Calculated properties

ferroelectric LiNbO3 (R3c), at 4 GPa by AM05 (remark: doubtful) => m_h* (harmonic average over directions) 1.764 m_0
Br2Ca (Pnnm, No. 58), in the CaCl2 lattice by TPSS => m_h* (harmonic average over directions) 0.923 m_0
LiPSe3TeZn (P1, No. 1) by DFT (PBEsol) => m_h* (harmonic average over directions) 0.631 m_0, energy relative to the composition-weighted average of LiZnPTe4 and LiZnPSe4 in their I-4 forms 4.049 meV per atom
antifluorite Li2Te, uniaxial [111] strain of +1.2% by DFT (PBE) => m_h* (harmonic average over directions) 0.475 m_0, E_strained − E_unstrained 0.444 meV per atom, longitudinal stress in uniaxial tension (+) or compression (−) 0.587 GPa
B3N2As (I-4m2) by GFN1-xTB (tight binding) (remark: doubtful) => m_h* (harmonic average over directions) 0.367 m_0
CaCS3 (R-3c) by DFT (PBE) => m_h* (harmonic average over directions) 1.242 m_0
In2N4ScY (Pm, No. 6), (001) plane strained biaxially by +3% by DFT (PBEsol) => m_h* (harmonic average over directions) 0.679 m_0, E_strained − E_unstrained 25.99 meV per atom, average of the two in-plane principal stresses (tension taken as positive) 10.63 GPa
AlO3Sc (R-3c, No. 167), under an applied pressure of 20 GPa by DFT (PBEsol) => m_h* (harmonic average over directions) 0.896 m_0
ZnCdIn4O8 (F-43m) by DFT-LDA (remark: doubtful) => m_h* (harmonic average over directions) 4.032 m_0
delafossite CuInO2 (R-3m, No. 166) by WC (remark: doubtful) => m_h* (harmonic average over directions) 2.574 m_0
CdIn2S4 (Fd-3m) by DFT-LDA => m_h* (harmonic average over directions) 0.931 m_0; vs measured: hole mass = 0.3 m_e
AlInN3Sc (P3m1, No. 156) by DFT (PBE) => m_h* (harmonic average over directions) 0.688 m_0
AlGaP2 (P-4m2, No. 115), +3.6% biaxial strain in (110), no Poisson relaxation by DFT (PBEsol) => m_h* (harmonic average over directions) 0.237 m_0, E_strained − E_unstrained 28.29 meV per atom
AlBP2 (P-4m2, No. 115), under an applied pressure of 5 GPa by PBE+D3(BJ) => m_h* (harmonic average over directions) 0.320 m_0
Nb2O10TaV (P1, No. 1) by DFT (r2SCAN) (remark: doubtful) => m_h* (harmonic average over directions) 2.048 m_0
AuCa2N (Fm-3m, No. 225), under an applied pressure of 2.5 GPa by DFT (PBE) (remark: doubtful: the gap is so narrow that the bands may be inverted) => m_h* (harmonic average over directions) 0.223 m_0
F6NaSb (Fm-3m, No. 225), uniaxial [111] strain of +1.5% by TPSS (remark: doubtful) => m_h* (harmonic average over directions) 5.687 m_0
LuO8ScTa2 (P2, No. 3), (001) plane strained biaxially by -0.75% by DFT (PBEsol) (remark: doubtful) => m_h* (harmonic average over directions) 3.123 m_0
cubic In2S4Zn (Fd-3m, No. 227) by DFT (PBEsol) => m_h* (harmonic average over directions) 0.919 m_0
Al2InO6Sc (R3, No. 146) by DFT (PBE) => m_h* (harmonic average over directions) 1.758 m_0
B1 BrNa by DFT (PBEsol) => m_h* (harmonic average over directions) 0.951 m_0, isotropic shear modulus μ (Hill approximation) 12.62 GPa, VRH-averaged elastic modulus E 31.90 GPa, C11 48.30 GPa, C12 9.65 GPa, C44 9.42 GPa; vs measured: shear modulus = 11 GPa (cubic, polycrystal, 293 K), Young's modulus = 28 GPa (cubic, 293 K, polycrystalline average calculated from single-crystal elastic data), C11 = 38.7 GPa (rock-salt, single crystal, 293 K), C12 = 10.29 GPa (300 K), C44 = 9.96 GPa (cubic, single crystal, 298 K)
MoNa4O8W (F-43m, No. 216) by DFT (PBEsol) => m_h* (harmonic average over directions) 5.065 m_0
B1 MgO, -3.6% biaxial strain in (111), no Poisson relaxation by DFT (PBE) => m_h* (harmonic average over directions) 0.872 m_0, E_strained − E_unstrained 34.13 meV per atom, average of the two in-plane principal stresses (tension taken as positive) -16.76 GPa
ZnTeO4 (P2/c) by DFT (r2SCAN) (remark: doubtful) => m_h* (harmonic average over directions) 1.696 m_0
Ga4InN5 (I-4, No. 82) by DFT-LDA => m_h* (harmonic average over directions) 0.306 m_0
Sr2HfTiO6 (P4/mmm) by mBJ (remark: doubtful) => m_h* (harmonic average over directions) 1.596 m_0
CdPb3S4 (R-3m, No. 166) by DFT (PBE) => m_h* (harmonic average over directions) 0.304 m_0
LuO3Y (P3m1, No. 156) by DFT (PBEsol) => m_h* (harmonic average over directions) 0.866 m_0, isotropic shear modulus μ (Hill approximation) 47.98 GPa, VRH-averaged elastic modulus E 130.6 GPa, C11 264.6 GPa, C12 154.8 GPa
AlBAs2 (P-4m2), +2% biaxial strain in the (001) plane, other dimensions held by PBEsol+SOC => m_h* (harmonic average over directions) 0.199 m_0
HgS3Zn2 (P3m1, No. 156) by DFT (PBEsol) => m_h* (harmonic average over directions) 0.279 m_0, isotropic shear modulus μ (Hill approximation) 25.70 GPa, VRH-averaged elastic modulus E 68.72 GPa, C11 105.7 GPa, C12 48.97 GPa
Mo4SSe7 (Pm, No. 6), (001) plane strained biaxially by -0.75% by rev-vdW-DF2 => m_h* (harmonic average over directions) 1.048 m_0, E_strained − E_unstrained 1.706 meV per atom, average of the two in-plane principal stresses (tension taken as positive) -1.688 GPa
As3Li4PZn4 (P-43m, No. 215) by DFT (PBEsol) => m_h* (harmonic average over directions) 0.145 m_0, isotropic shear modulus μ (Hill approximation) 46.49 GPa, VRH-averaged elastic modulus E 111.8 GPa, maximum phonon frequency at Γ (simulation cell) 384.8 cm^-1, energy relative to the composition-weighted average of LiZnP and LiZnAs in their F-43m forms 3.464 meV per atom, VRH Poisson's ratio 0.203